Calculated properties

UOF4 (space group R3m), electrons; r2SCAN+SOC (remark: The electrons are so heavy that they may hop rather than move in bands, which the calculation assumes); Seebeck coefficient at 600 K and a carrier concentration of 1e+18 cm⁻³: -856 μV/K; Seebeck coefficient at 600 K and a carrier concentration of 1e+19 cm⁻³: -657 μV/K; Seebeck coefficient at 600 K and a carrier concentration of 1e+20 cm⁻³: -459 μV/K; Seebeck coefficient at 600 K and a carrier concentration of 1e+21 cm⁻³: -260 μV/K
orthorhombic Al1 In1 Sr1 (space group Ima2, #46); r²SCAN (remark: metallic, and in good metals electrons carry most of the heat); Pugh's ratio B/G: 1.44; longitudinal speed of sound: 4.26 km/s; transverse acoustic velocity: 2.55 km/s; v_m: 2.83 km/s; T_D: 279 K; minimum lattice thermal conductivity: 0.57 W/(m·K)
tetragonal C1 Li2 N2 (space group I4/mmm, #139), holes; HSE06+SOC; Seebeck coefficient at 900 K and a carrier concentration of 1e+18 cm⁻³: 760 μV/K; Seebeck coefficient at 900 K and a carrier concentration of 1e+19 cm⁻³: 562 μV/K; Seebeck coefficient at 900 K and a carrier concentration of 1e+20 cm⁻³: 365 μV/K; Seebeck coefficient at 900 K and a carrier concentration of 1e+21 cm⁻³: 179 μV/K
tetragonal Ga2 Se3 (space group I4₁md, #109); r2SCAN+rVV10; V/N: 27 Å³/atom; vs experimental value: Ga2 Se3 (Cc): volume = 24.56 Å³/atom (diffraction)
RbMgAlP2 (space group P2/m), temperature: 300; Boltzmann equation in r2SCAN; κ_l,avg (300 K, phonon BTE, r2SCAN): 4.91 W/(m·K); smallest principal value of the lattice thermal conductivity tensor at room temperature calculated with the r²SCAN functional: 2.44 W/(m·K); maximum-to-minimum directional phonon thermal conductivity ratio at room temperature from the r²SCAN functional: 2.8; mode-averaged phonon linewidth normalized by frequency at room temperature with the r2SCAN meta-GGA: 1.1 %; relative coherence contribution to the lattice thermal conductivity at room temperature (BTE, r2SCAN): 2.38 %
C4H3Cl4O4Rb (space group P-1); r2SCAN+rVV10; formation energy relative to the convex hull: 183 meV/atom; energy of cohesion: 4.33 eV atom⁻¹; volumetric mass density: 2.34 g cm⁻³
rhombohedral ordered In₀.₇₅Ga₀.₂₅As₀.₇₅Sb₀.₂₅ (space group R3m, #160); MACE-MPA-0 (machine-learned potential); C44: 18.30 GPa; VRH Poisson's ratio: 0.313; empirical-model Hv: 3.216 GPa; longitudinal acoustic velocity (polycrystalline average): 3.837 km/s; polycrystalline transverse sound velocity: 2.003 km/s; Debye temperature (elastic): 215.3 K
cubic Au2 Se1 (space group Pn3̄m, #224); r2SCAN+rVV10; mean Au Bader volume: 30.6 Å3; mean Se Bader volume: 22.1 Å3